First-principles data

Fe2NiPt [P4/mmm]
functional: HSE06
theoretical Eg: 0.00 eV

HgUBr3 [R-3]
functional: r2SCAN+rVV10
theoretical Eg: 1.27 eV

LaY3Ag4O4 [I4mm]
functional: SCAN
theoretical Eg: 0.00 eV

YRh2Ir [R-3m]
functional: HSE06
theoretical Eg: 0.00 eV

YGeTe [P-3m1]
functional: HSE06
theoretical Eg: 0.00 eV

6H-Ba4Ta2O9 [P63/m]
functional: HSE06
theoretical Eg: 5.60 eV

GeNb3C3Sn [Pmm2], biaxial ε∥ = +1.5%, (001) plane
functional: r2SCAN+rVV10
theoretical Eg: 0.00 eV

Ba2IrO4 [I4/mmm], biaxial ε∥ = -0.5%, (110) plane
functional: HSE06
theoretical Eg: 0.00 eV
experimental value: Ba2IrO4 (I4/mmm): band gap = 0.11 eV (film, 295 K, optical absorption edge)